DFT results

compound & space group & case & theory & result & experiment \\
\hline
orthorhombic Ca$_3$Cu$_2$Ga$_3$ & #63 & - & r2SCAN & volume-normalized absorption cross section of a small nanosphere in water (400–700 nm) 25 μm²/μm³; volume-normalized absorption cross section of a small nanosphere in water (700–1350 nm) 6.0 μm²/μm³ & - \\
orthorhombic Sc$_2$GaS & #63 & - & r2SCAN & modulus of elasticity in shear 60 GPa; elastic modulus (E) 148 GPa & - \\
hexagonal YCuO$_2$(11$\bar{2}$0)/hexagonal GaN(0001)A interface & - & - & r2SCAN+rVV10 & ideal work of separation (W$_{sep}$) 2.38 J/m²; shortest interatomic distance across the interface 1.88 Å; interfacial dipole 0.356 eV & - \\
hexagonal Ni$_2$NbSn & #194 & - & r2SCAN & EFG asymmetry (Sn) 0.00 & - \\
6H-ZnS & P63mc & P on S's site, site 2b at 1/3 2/3 0.29, in the growth that favours it most & r2SCAN with HSE06 band edges & formation energy (charge +1, Fermi level at VBM) 1.05 eV; formation energy (charge 0, Fermi level at VBM) 1.30 eV; formation energy (charge -1, Fermi level at VBM) 2.30 eV & - \\
tetragonal CoRh$_4$Zn$_2$Sn & #123 & - & r2SCAN & total DOS at the Fermi energy calculated with SOC 0.29 per eV per atom & - \\
triclinic Sr$_2$CaAlWN$_5$ & #2 & - & r2SCAN & calculated E$_g$ 2.82 eV & - \\
trigonal Sc$_2$Pd$_3$Zn & #164 & - & r2SCAN & elastic constant C$_{11}$ 182 GPa; elastic constant C$_{12}$ 109 GPa; elastic constant C$_{13}$ 92.7 GPa; elastic constant C$_{33}$ 201 GPa; elastic constant C$_{44}$ 14.9 GPa; elastic constant C$_{14}$ 7.9 GPa & - \\
orthorhombic Ba$_3$PdAg$_2$ & #62 & - & r2SCAN & Ba 5p PDOS per atom integrated over occupied states 6.0; band center ε_5p − E$_F$ of occupied Ba states -14.34 eV; Pd 4d PDOS per atom integrated over occupied states 9.7; band center ε_4d − E$_F$ of occupied Pd states -2.58 eV; Ag 4d PDOS per atom integrated over occupied states 9.9; band center ε_4d − E$_F$ of occupied Ag states -4.87 eV & - \\
trigonal Al$_3$N$_2$P & #156 & - & HSE06 & elastic constant C$_{33}$ 294.9 GPa; elastic constant C$_{44}$ 67.42 GPa; ν$_{VRH}$ 0.267; empirically estimated Vickers hardness 12.19 GPa; longitudinal acoustic velocity (polycrystalline average) 9.306 km s⁻¹; polycrystalline shear wave velocity 5.249 km s⁻¹ & - \\
ZnCoGeO4 & P4122 & - & r2SCAN+U and HSE06 & maximum longitudinal piezoelectric coefficient e$_{33}$* 0.00 C/m2; maximum longitudinal piezoelectric strain coefficient 0.0 pC/N; highest shear-mode piezoelectric charge coefficient 0.2 pC/N; unsigned hydrostatic piezo coefficient d$_h$ 0.0 pC/N; highest longitudinal piezoelectric coefficient g 0.0 mV m/N; maximum thickness-mode electromechanical coupling coefficient k_t² 0.0 % & - \\
rhombohedral Rb$_2$HfW$_3$O$_{12}$ & #166 & - & r2SCAN shifted to the HSE06 gap & refractive index in the long-wavelength limit 2.11; electronic dielectric constant 4.46; RI at 589 nm 2.20; static electronic birefringence 0.044; birefringence at 589 nm 0.044; Abbe number 17 & - \\
triclinic C$_6$H$_8$ClNO$_2$ & #2 & - & r2SCAN+rVV10 & E above hull 207 meV atom⁻¹; E$_{coh}$ per atom 4.65 eV/atom; crystal density 1.63 g/cm^3 & - \\
tetragonal BaGeF$_4$ & #129 & - & r2SCAN+rVV10 & calculated E$_g$ 4.41 eV & - \\
triclinic CsNp$_3$O$_9$ & #2 & - & r2SCAN+U & E above hull 0.0 meV atom⁻¹; crystal density 7.09 g/cm^3 & - \\
orthorhombic YRuO$_3$ & #62 & - & HSE06 & calculated E$_g$ 1.77 eV & band gap = 0.07 eV (temperature dependence of resistivity) \\